First-principles data

Co3Ni in Imm2 | DFT (r2SCAN) | magnetic moment 1.54 Bohr magnetons per atom
La2Si2O7 (011) (P21/c)/ZnSiN2 (010) (Pna21) junction | r2SCAN+rVV10 | work of interfacial separation 1.22 J m⁻² | d_min (film–substrate) 1.90 Å | interface dipole Δ -3.00 eV
Ca(OH)Cl in P63mc, Cl vacancy | hybrid DFT (HSE06) (remark: further charges may be stable) | E(+/0) - E_VBM 5.30 eV | donor ionization energy (+/0) 1.59 eV | acceptor ionization energy (0/-) 6.18 eV | E_CBM - E(0/-) 0.71 eV
Mo4AlGeC2 in P-6m2, #187 | DFT (r2SCAN) | average Mo Bader charge 0.70 e | average Al Bader charge 0.59 e | average Ge Bader charge -0.46 e | average C Bader charge -1.46 e
Pd3PtBi2 in Immm, #71 | DFT (r2SCAN) | 11 component of the elastic stiffness tensor in Voigt notation 147 GPa | 12 component of the elastic stiffness tensor in Voigt notation 102 GPa | 13 component of the elastic stiffness tensor in Voigt notation 109 GPa | 22 component of the elastic stiffness tensor in Voigt notation 143 GPa | 23 component of the elastic stiffness tensor in Voigt notation 109 GPa | 33 component of the elastic stiffness tensor in Voigt notation 171 GPa
Zn(HF)2(AsF6)2 in P-1, #2 | hybrid DFT (HSE06) | computed min. direct gap 7.58 eV | computed E_gap with SO coupling 7.49 eV
Ni3Pd3InSn in Pm, #6, +2% biaxial strain in the (010) plane | PBEsol+DMFT | long-time d-shell moment in the paramagnet (maximum over sites) 0.273 μ_B | maximum equal-time d-shell moment 1.010 μ_B | quasiparticle mass enhancement 1/Z 1.826
K3GeSe3 in C2/m, #12 | r2SCAN+rVV10 | electron density-of-states effective mass 1.0 m_e | effective DOS N_c (T = 300 K) 2.6e+19 cm⁻³ | energy separation to the next conduction band 0.93 eV | valence-band hole effective mass 1.3 m_e | hole DOS mass m_dh 2.7 m_e | N_v at 300 K 1.1e+20 cm⁻³
InAlS2 in P3m1 | hybrid DFT (HSE06) | computed bandgap 1.48 eV
TaMoRhPt in Pmmm, #47 | DFT (r2SCAN) | imaginary part of the interband dielectric function at 0.5 eV 33 | imaginary part of the interband dielectric function at 0.75 eV 28 | imaginary part of the interband dielectric function at 1 eV 33 | imaginary part of the interband dielectric function at 1.25 eV 35 | imaginary part of the interband dielectric function at 1.5 eV 34 | imaginary part of the interband dielectric function at 2 eV 36
Ba3Zr2S6 in R-3c, #167 | r2SCAN+rVV10 | modulus of the sulfur nuclear quadrupole coupling e²Qq/h 3.34 MHz | highest pure quadrupole resonance frequency of sulfur 1.75 MHz
MgB2O4 in Pbcn | derived from HSE06 and from an estimate of the branch point (r2SCAN) | E_BP − E_CBM (shifted) -3.039 eV
AlWO4 in C2/m, #12, at 300 K | r2SCAN+U | median phonon group velocity (heat-carrying modes, minimum-κ direction) 2.7 km/s | median τ_ph (heat carriers, lowest-κ direction) 20 ps
HfPoS in P3m1, #156 | hybrid DFT (HSE06) | computed bandgap 0.00 eV
Pt (100) (Fm-3m) on a CrN (100) (Fm-3m) substrate | r2SCAN+rVV10 with HSE06 band edges (remark: this method failed a lab check: a barrier's change between two metals on one substrate) | Φ_Bn 0.447 eV | Φ_Bp 1.17 eV
MnSbO4 in Cmmm | r2SCAN+U | m_e* along c 3.0 m_e | a-axis electron effective mass 25 m_e | electron m* (∥ b) 27 m_e
LiCrGe2O6 in P21/c | AM05 | bulk elastic modulus 101 GPa
RuAgSn4 in I4/mcm | DFT (r2SCAN) | average interband ε₂ between 800 and 2500 nm 28
δ-Mn2GeO4 | DFT (r2SCAN) | average manganese spin moment with its induced spin polarisation included 4.92 μ_B
TiRhCu2Ni2 in Imm2, #44 | HISS | computed bandgap 0.00 eV
PdCd2Cu2Au2 in Pmm2, #25, 1 + 1 superlattice | WC | computed bandgap 0.00 eV
Y6Cu5Al in Cmmm, #65 | DFT (r2SCAN) | shortest Y–Cu bond length 2.93 Å | shortest Y–Al bond length 3.06 Å
Sr3Co2Ni4P6 in Immm, #71 | DFT (r2SCAN) | average QTAIM atomic volume of Sr 18.0 Å³ | average QTAIM atomic volume of Co 11.9 Å³ | average QTAIM atomic volume of Ni 12.1 Å³ | average QTAIM atomic volume of P 20.8 Å³
InGaAl2N4 in R3m | DFT-PBEsol | minimum optical phonon frequency ω_min at the Γ point (imaginary modes negative) 83.88 cm^-1
ZrScAg8 in P4/m, #83 | optB88-vdW | DOS within ~0.2 eV of E_F 0.262 states/eV per atom
ScIn5N6 in P-4m2, #115 | PET-OMat-S (machine-learned potential) | bulk elastic modulus 122 GPa
Rb6SrBr8 in R-3, #148 | r2SCAN+rVV10 | modulus of the strontium nuclear quadrupole coupling e²Qq/h 1.38 MHz | highest pure quadrupole resonance frequency of strontium 0.231 MHz
ordered CdSiAs0.5P1.5 in C2, #5 | DFT (r2SCAN) | distance to the convex hull 3 meV atom⁻¹ | atomization energy per atom 3.33 eV per atom | density ρ 4.26 g/cm^3
Na4Ga3Si3O12Cl sodalite, at 300 K | DFT (r2SCAN) | third- to second-order force ratio F_3/F_2 in percent at classical thermal displacements 15 | 4ph percentage of the scattering rate of heat-carrying modes 13 | percentage of κ_lat carried by phonon coherences 10
Ca2Pt4GaSn3 in P-4m2, #115 | DFT (r2SCAN) | Pt 5d PDOS per atom integrated over occupied states 9.1 | barycentre of the filled part of the Pt 5d band referenced to the Fermi energy -3.55 eV | Ga 4s PDOS per atom integrated over occupied states 1.3 | barycentre of the filled part of the Ga 4s band referenced to the Fermi energy -6.52 eV | Ga 4p PDOS per atom integrated over occupied states 2.3 | barycentre of the filled part of the Ga 4p band referenced to the Fermi energy -3.41 eV
chalcopyrite AgGaSe2, at 6 GPa | hybrid DFT (HSE06) | computed minimum vertical band gap 1.640 eV; vs measured: AgGaSe2 (I-42d) at ambient pressure: band gap = 1.83 eV
NiGe3P4 in I-42m, #121 | hybrid DFT (HSE06) | computed min. direct gap 0.57 eV | computed E_gap with SO coupling 0.34 eV | computed minimum direct band gap with spin-orbit coupling 0.57 eV